Simulation summary

We ran HSE06 on Li3NbSe2Te2 (Cmm2, #35) and found that its lowest Γ-point phonon frequency excluding acoustic modes (imaginary reported as negative) is 41.09 cm-1.
When ZnSnAsSb (R3m, #160) is calculated with r2SCAN, the lowest Γ-point phonon frequency excluding acoustic modes (imaginary reported as negative) is 43.29 cm-1, the mean κ_lat (T = 300 K) is 10.40 W m-1 K-1, the phonon thermal conductivity perpendicular to the c-axis at 300 K is 12.76 W m-1 K-1, the c-axis phonon thermal conductivity κph at T = 300 K is 5.684 W m-1 K-1 and the Tr(κL)/3 at 300 K with zero isotopic mass variance is 10.67 W m-1 K-1.
We ran HSE06 on Ca5VO6 (C2/m, #12) (+2% uniaxial strain along [010]) (remark: not the ground state) and found that its lowest Γ-point phonon frequency excluding acoustic modes (imaginary reported as negative) is 180.1 cm-1.
We ran EAM (force field) on TaMo6 (R-3m, #166) (-2% biaxial strain in the (0001) plane) and found that its lowest Γ-point phonon frequency excluding acoustic modes (imaginary reported as negative) is 145.4 cm-1.
We ran PBEsol on Ti3CN2 (Cmcm) and found that its lowest Γ-point phonon frequency excluding acoustic modes (imaginary reported as negative) is 249.4 cm-1.
We ran r2SCAN on MnPt3 (Pm-3m, #221) (on the lattice of MnFe3) and found that its lowest Γ-point phonon frequency excluding acoustic modes (imaginary reported as negative) is 166.4 cm-1.
When W8Hg (I4/mmm) (+3.6% uniaxial strain along [001], other dimensions held) is calculated with CHGNet 0.3.0 (machine-learned potential), the lowest Γ-point phonon frequency excluding acoustic modes (imaginary reported as negative) is 49.90 cm-1.
When Mg2Zr2Hg (I4/mmm, #139) is calculated with PET-OMat-S (machine-learned potential), the lowest Γ-point phonon frequency excluding acoustic modes (imaginary reported as negative) is 84.80 cm-1.
When PtAu4Cu3 (Pmmm, #47) is calculated with PET-OMat-S (machine-learned potential), the lowest Γ-point phonon frequency excluding acoustic modes (imaginary reported as negative) is 52.01 cm-1.
We ran PBEsol on ordered Mg0.25Zn0.75O (P-4m2, #115) and found that its lowest Γ-point phonon frequency excluding acoustic modes (imaginary reported as negative) is 101.1 cm-1.
When ZnIn3BiTe4 (P1, #1) is calculated with PBEsol, the lowest Γ-point phonon frequency excluding acoustic modes (imaginary reported as negative) is 43.01 cm-1.
We ran PET-OMAD-S (machine-learned potential) on K2NiF4-type strontium orthotitanate (+0.5% biaxial strain in the (110) plane) and found that its lowest Γ-point phonon frequency excluding acoustic modes (imaginary reported as negative) is 110.2 cm-1, its mean κ_lat (T = 300 K) is 4.851 W m-1 K-1, its phonon thermal conductivity perpendicular to the c-axis at 300 K is 5.566 W m-1 K-1, its c-axis phonon thermal conductivity κph at T = 300 K is 3.421 W m-1 K-1 and its Tr(κL)/3 at 300 K with zero isotopic mass variance is 4.864 W m-1 K-1. In the lab, Sr2TiO4 (I4/mmm) shows a thermal conductivity of 2.9 W/(m K) (film, 200 nm, along c, 295 K, time-domain thermoreflectance).
When Au3NbTe4 (P-43m) (-3% biaxial strain in the (110) plane, other dimensions held) is calculated with r2SCAN, the lowest Γ-point phonon frequency excluding acoustic modes (imaginary reported as negative) is 33.13 cm-1, the direction-averaged optical dielectric constant is 10.68 and the orientationally averaged refractive index in the long-wavelength limit is 3.268.
When ordered ZnS0.25Se0.25Te0.5 (P3m1, #156) is calculated with PBEsol, the lowest Γ-point phonon frequency excluding acoustic modes (imaginary reported as negative) is 34.62 cm-1, the mean κ_lat (T = 300 K) is 7.626 W m-1 K-1, the phonon thermal conductivity perpendicular to the c-axis at 300 K is 8.202 W m-1 K-1, the c-axis phonon thermal conductivity κph at T = 300 K is 6.473 W m-1 K-1 and the Tr(κL)/3 at 300 K with zero isotopic mass variance is 7.862 W m-1 K-1.
When KLaPbF6 (P3, #143) is calculated with r2SCAN, the lowest Γ-point phonon frequency excluding acoustic modes (imaginary reported as negative) is 16.84 cm-1.
When ordered Ba0.5Sr0.5Ga (P4/mmm, #123) is calculated with PET-MAD-S 1.6 (machine-learned potential), the lowest Γ-point phonon frequency excluding acoustic modes (imaginary reported as negative) is 68.95 cm-1.
We ran r2SCAN on LiSrZnF6 (P312, #149) (+0.75% biaxial strain in the (0001) plane) and found that its lowest Γ-point phonon frequency excluding acoustic modes (imaginary reported as negative) is 76.42 cm-1.
When ZrPd2O6 (P-31m, #162) (-1% uniaxial strain along [1-100]) is calculated with r2SCAN, the lowest Γ-point phonon frequency excluding acoustic modes (imaginary reported as negative) is 196.4 cm-1, the direction-averaged optical dielectric constant is 8.672 and the orientationally averaged refractive index in the long-wavelength limit is 2.945.
When TiPt2Al (Fm-3m, #225) is calculated with HSE06, the lowest Γ-point phonon frequency excluding acoustic modes (imaginary reported as negative) is -68.20 cm-1.
When BeCdSi2P4 (I-4, #82) is calculated with PET-MAD-S 1.6 (machine-learned potential), the lowest Γ-point phonon frequency excluding acoustic modes (imaginary reported as negative) is 106.2 cm-1, the mean κ_lat (T = 300 K) is 19.34 W m-1 K-1, the phonon thermal conductivity perpendicular to the c-axis at 300 K is 20.41 W m-1 K-1, the c-axis phonon thermal conductivity κph at T = 300 K is 17.19 W m-1 K-1 and the Tr(κL)/3 at 300 K with zero isotopic mass variance is 20.17 W m-1 K-1.
When PbGe3 (R3m) is calculated with PBEsol, the lowest Γ-point phonon frequency excluding acoustic modes (imaginary reported as negative) is 26.46 cm-1.
When cubic magnesium peroxide (-3% biaxial strain in the (001) plane) is calculated with GAM, the lowest Γ-point phonon frequency excluding acoustic modes (imaginary reported as negative) is 219.7 cm-1.
When Rb2K3LiO2Te (Pmm2, #25) is calculated with PBEsol, the lowest Γ-point phonon frequency excluding acoustic modes (imaginary reported as negative) is 52.63 cm-1.
When Ag2CdSnTe4 (I-42m, #121) is calculated with r2SCAN, the lowest Γ-point phonon frequency excluding acoustic modes (imaginary reported as negative) is 27.66 cm-1.
When TiMnSb (P4/nmm, #129) is calculated with LDA, the lowest Γ-point phonon frequency excluding acoustic modes (imaginary reported as negative) is 100.1 cm-1.
When BaGeF4 (Amm2, #38) is calculated with SG4, the lowest Γ-point phonon frequency excluding acoustic modes (imaginary reported as negative) is 69.88 cm-1, the direction-averaged optical dielectric constant is 2.630 and the orientationally averaged refractive index in the long-wavelength limit is 1.622.
When Pt3Ag2Cu (P-3m1, #164) (+2% uniaxial strain along [11-20]) is calculated with PET-MAD-S 1.6 (machine-learned potential), the lowest Γ-point phonon frequency excluding acoustic modes (imaginary reported as negative) is 28.66 cm-1.
When Ca2SnSe3 (P-3m1, #164) is calculated with MACE-MPA-0 (machine-learned potential), the lowest Γ-point phonon frequency excluding acoustic modes (imaginary reported as negative) is 50.58 cm-1.
When Ba4SbICl4 (Cm, #8) is calculated with PBEsol, the lowest Γ-point phonon frequency excluding acoustic modes (imaginary reported as negative) is 38.36 cm-1, the direction-averaged optical dielectric constant is 4.368 and the orientationally averaged refractive index in the long-wavelength limit is 2.090.
We ran MACE-MPA-0 (machine-learned potential) on Sc5TiRu8In2 (P2/m, #10) and found that its lowest Γ-point phonon frequency excluding acoustic modes (imaginary reported as negative) is 91.24 cm-1.
When NaTlSe2 (R-3m, #166) is calculated with PBEsol, the lowest Γ-point phonon frequency excluding acoustic modes (imaginary reported as negative) is 52.16 cm-1.
We ran r2SCAN on wurtzite cadmium telluride (P6_3mc, #186) (+2% biaxial strain in the (11-20) plane) and found that its lowest Γ-point phonon frequency excluding acoustic modes (imaginary reported as negative) is 30.01 cm-1.